Calculated properties

According to hybrid DFT (HSE06), monoclinic CoLa2MnO6 has a largest site-resolved magnetic moment of 2.70 Bohr magnetons, a spontaneous magnetization of 0.59 T and an E(lowest non-FM order) − E(FM) of 20 meV per magnetic atom. When it is measured, the saturation moment per atom is 0.568 μB (powder, 5 K, vibrating-sample magnetometry at 5 T).
At the r2SCAN+U level, F15Fe2Mn2Os (space group R-3c) shows a largest site-resolved magnetic moment of 4.07 Bohr magnetons and a spontaneous magnetization of 0.00 T.
According to DFT (r2SCAN), Ba8O32Sr7Tc (space group P1) (remark: the magnetic order is undecided) has a largest site-resolved magnetic moment of 1.37 Bohr magnetons, a spontaneous magnetization of 0.05 T and an E(lowest non-FM order) − E(FM) of 0.0 meV per magnetic atom.
At the DFT (r2SCAN) level, Ca3ZnMnO6 (space group R-3c) shows a largest site-resolved magnetic moment of 2.48 Bohr magnetons, a spontaneous magnetization of 0.00 T and an E(lowest non-FM order) − E(FM) of -9 meV per magnetic atom. As measured, it has an ordered moment of 2.43 μB (for Mn, neutron powder diffraction).
At the DFT (r2SCAN) level, Co2KSe3 (space group P2_1/m) shows a largest site-resolved magnetic moment of 2.14 Bohr magnetons, a spontaneous magnetization of 0.00 T and an E(lowest non-FM order) − E(FM) of -36 meV per magnetic atom.
According to r2SCAN+rVV10, MnNiS2 (space group P-6m2) has a largest site-resolved magnetic moment of 4.15 Bohr magnetons, a spontaneous magnetization of 0.00 T and an E(lowest non-FM order) − E(FM) of -111 meV per magnetic atom.
At the DFT (r2SCAN) level, Gd4O5 (space group P4_2mc) shows a largest site-resolved magnetic moment of 6.93 Bohr magnetons, a spontaneous magnetization of 0.00 T and an E(lowest non-FM order) − E(FM) of -10 meV per magnetic atom.
According to DFT (r2SCAN), Mn3Sn (space group Fm-3m) has a largest site-resolved magnetic moment of 3.98 Bohr magnetons, a spontaneous magnetization of 0.60 T, a Fermi-level spin polarization magnitude of 56 % and an E(lowest non-FM order) − E(FM) of -154 meV per magnetic atom. Measurements on Mn3Sn (hexagonal, AB-stacked breathing kagome, P63/mmc) find an ordered moment of 3 μB (for Mn, neutron diffraction).